{"formula": "K2CuH12Se2O14 (P21/c, 62 atoms per cell, diffraction)", "source": "lab-measured", "unit-cell volume [Å³]": 692.8}